Calculated properties

Formula, Symmetry, System, Method, Remark, Result, observed
Cs3RbTe2, P-4m2, ε_biax = +1.5% in the (001) plane, HSE06, -, calculated band gap 2.49 eV, -
BaTi2O5, Pnma, "C on O's site, site 4c at 0.33 0.25 0.07", r2SCAN with HSE06 band edges, further charges may be stable, (4+/3+) defect level above the top of the valence band 2.18 eV; (4+/3+) defect level below the bottom of the conduction band 2.36 eV; (3+/2+) defect level above the top of the valence band 2.51 eV; (3+/2+) defect level below the bottom of the conduction band 2.03 eV; (2+/-) defect level above the top of the valence band 3.04 eV; (2+/-) defect level below the bottom of the conduction band 1.50 eV, -
Hf4CAs2N, P-3m1, -, r2SCAN, -, "unscreened plasma frequency 3.96 eV; √⟨v_F²⟩ 5.44 ×10⁵ m/s; ρλ 17.5 ×10⁻¹⁶ Ω m²; ω_p,min 2.73 eV; largest intraband plasma frequency 4.45 eV; product of bulk resistivity and mean free path (ρ_0λ) along the optimal axis 14.3 ×10⁻¹⁶ Ω m²", -
KNaTlPO4, I-4, -, MN12-SX, -, calculated band gap 4.78 eV, -
cubic potassium niobate, -, -, LDA, -, elastic modulus C33 454 GPa; elastic modulus C44 95.7 GPa; elastic modulus C66 95.7 GPa, C44 90 GPa (cubic perovskite)
PbNbF7, P2_1/m, -, r2SCAN, -, hull distance 0.0 meV atom⁻¹; E_coh 4.86 eV per atom; ρ 5.92 g/cm³; DFT+SOC formation energy -3.105 eV per atom, -
Ni3Pt2, P-1, -, r2SCAN, -, density of states at the Fermi energy 0.91 per eV per atom, -
Ag3SO4F, P-43m, uniaxially strained by -2% along [110], TM, -, V/N 13.6 Å³/atom, -
HfZr5N6, C2/m, -, r2SCAN with the coupling to phonons, -, Sommerfeld constant γ from r2SCAN 16.34 mJ/(mol K²), -
CaAlTaO5, C2/c, "interstitial H, in the growth that favours it most", r2SCAN with HSE06 band edges, -, E_form at the VBM (q = +1) -2.40 eV; E_form at the VBM (q = -1) 6.38 eV, -
InAs0.6875Sb0.3125/InAs0.875Sb0.125 on InAs(001), -, -, HSE06 with spin–orbit coupling, -, valence band offset E_v(InAs0.6875Sb0.3125) − E_v(InAs0.875Sb0.125) 0.207 eV, -
NiBSb2, P-4m2, -, r2SCAN+rVV10, -, V/N 18.1 Å³/atom, -
B1 lead sulfide, -, ε_biax = +0.5% in the (110) plane, r2SCAN, -, V/N 26.8 Å³/atom, unstrained PbS (Fm-3m): volume 26.15 Å³/atom (diffraction)
PdAu3H, P4/nmm, -, r2SCAN, -, root-mean-square band velocity at E_F 10.89 10⁵ m/s; plasma frequency ω_p along a 7.14 eV; plasma frequency along the b axis 7.14 eV; ω_p (E ∥ c) 6.79 eV, -
Ti2CuIn, P4/mmm, -, PBEsol, -, V/N 16.0 Å³/atom, -
MgMn2GaO6, P1, temp. 300 K, r2SCAN+U, -, phonon frequency below which 50% of the heat is carried 85 cm⁻¹; phonon frequency below which 90% of the heat is carried 206 cm⁻¹, -
Sc2Ag3Sn3, Pmmm, -, r2SCAN, -, mean Bader effective charge Q_B of Sc 1.47 e; mean Bader effective charge Q_B of Ag -0.43 e; mean Bader effective charge Q_B of Sn -0.55 e, -
C12H14N4O6, P-1, -, r2SCAN+rVV10, -, hull distance 200 meV atom⁻¹; E_coh 4.89 eV per atom; ρ 1.57 g/cm³, -
KPb2BiSe2S2, R-3m, -, r2SCAN, -, bulk elastic modulus 41 GPa, -
KFeHfS3, P2_1/m, -, r2SCAN, -, principal EFG component V_zz at the Hf site 4.80 ×10²¹ V/m²; η of the EFG at Hf 0.61; modulus of the hafnium nuclear quadrupole coupling e²Qq/h 391 MHz; highest nuclear quadrupole resonance frequency of hafnium 80.6 MHz, -
germanium dioxide, P-3m1, -, HSE06+D3(BJ), without LO-TO splitting, highest optical phonon frequency at Γ 640 cm⁻¹, "GeO2 (rutile-type, P42/mnm): highest zone-centre phonon 873 cm⁻¹ (300 K, micro-Raman spectroscopy)"
SrHPO3·H2O, P2_1/c, -, HSE06, -, calculated energy band gap of an isolated layer 7.31 eV, -
face-centered cubic palladium, -, -, optB88-vdW, -, DOS near E_F (about ±0.2 eV) 2.331 states/eV per atom; mean carrier speed at the Fermi energy 2.755 10⁵ m/s, -
lanthanum orthoantimonate, Cmmm, -, LMBJ, -, electron effective mass m* 0.53 m0, -